First-principles data

Task: estimate the r2SCAN+rVV10 result for Ba2 Ge1 Se4 [P2$_1$/m, monoclinic] (temperature: 300 K).
Answer: percentage ratio of third-order to harmonic forces under classical thermal sampling 20, percentage contribution of four-phonon processes to the scattering of heat-carrying phonons 18 and percentage of lattice thermal conductivity from wave-like tunnelling 19

Q: What does r2SCAN+rVV10 give for C$_{12}$H$_{17}$PS$_3$ [P2$_1$, monoclinic]?
A: The V/N is 10.1 Å³/atom.

Task: estimate the r2SCAN result for Al6 As10 Ga3 Li1 Sn1 [R3m, rhombohedral].
Answer: magnetic moment per atom 0.00 μ_B/atom

Task: estimate the vdW-DF-cx result for 1T-niobium diselenide [P-3m1, trigonal] (uniaxially strained by -0.75% along [1-100]).
Answer: lowest Γ-point phonon frequency excluding acoustic modes (imaginary reported as negative) 141.6 cm^-1

Task: estimate the r2SCAN result for Ir6 Sc5 Ta1 [Immm, orthorhombic].
Answer: average QTAIM atomic volume of Sc 9.5 Å³, average QTAIM atomic volume of Ta 12.4 Å³ and average QTAIM atomic volume of Ir 23.2 Å³

Q: What does r2SCAN give for yttrium oxytungstate (Y$_2$WO$_6$) [P2$_1$2$_1$2$_1$, orthorhombic] (remark: signs depend on the cell's orientation)?
A: The ionic contribution to the Pockels coefficient r$_{52}$ is 0.18 pm/V, the ionic contribution to the Pockels coefficient r$_{41}$ is 0.10 pm/V and the ionic contribution to the Pockels coefficient r$_{63}$ is 0.08 pm/V.

Q: What does r2SCAN give for B35 iron germanide (remark: without LO-TO splitting)?
A: The highest-frequency Γ mode without LO–TO splitting is 298 cm^-1.
Experimentally, FeGe (cubic B20, P213) has a highest zone-centre phonon of 290 cm⁻¹ (single crystal, far-infrared reflectivity).

Q: What does r2SCAN give for Cu2 In3 La3 [P-62m, hexagonal]?
A: The distance between the nearest copper and indium atoms is 3.01 Å and the distance between the nearest lanthanum and copper atoms is 3.10 Å.